SevenNet-0 (machine-learned potential) run on Li4LaSb3O8 (I4mm) finished: atomic volume = 13.8 A^3/atom
SCC-DFTB (tight binding) run on bcc Ag finished: atomic volume = 19.3 A^3/atom; vs experiment: Ag (Fm-3m): volume = 17.05 Å³/atom (293 K, diffraction)
r²SCAN+U run on Ra2MnMoO6 (Fm-3m, no. 225) finished: atomic volume = 14.4 A^3/atom
PET-OMat-S (machine-learned potential) run on face-centered cubic Pt finished: atomic volume = 15.6 A^3/atom; vs experiment: volume = 15.09 Å³/atom (diffraction)
r²SCAN+rVV10 run on C18H12Br2O2 (P21, no. 4) finished: atomic volume = 10.5 A^3/atom; vs experiment: volume = 10.96 Å³/atom (120 K, diffraction)
r²SCAN+rVV10 run on Ba2SiS3F2 (Pnma, no. 62) finished: atomic volume = 22.1 A^3/atom
r²SCAN+rVV10 run on LaFeSi (P4/nmm, no. 129) finished: atomic volume = 20.3 A^3/atom
DFT (r2SCAN) run on Ti4VN4 (I4/m, no. 87) finished: atomic volume = 10.3 A^3/atom
DFT (r2SCAN) run on TmMnO3 (P63cm) finished: atomic volume = 11.9 A^3/atom
SevenNet-0 (machine-learned potential) run on Sc2PSbO8 (Cmmm, no. 65) finished: atomic volume = 10.9 A^3/atom
DFT (r2SCAN) run on Hf2S (P63/mmc, no. 194), -0.75% equibiaxial strain in (0001) finished: atomic volume = 19.2 A^3/atom
SevenNet-0 (machine-learned potential) run on Fe6In2SnSb (P-6m2, no. 187) finished: atomic volume = 16.8 A^3/atom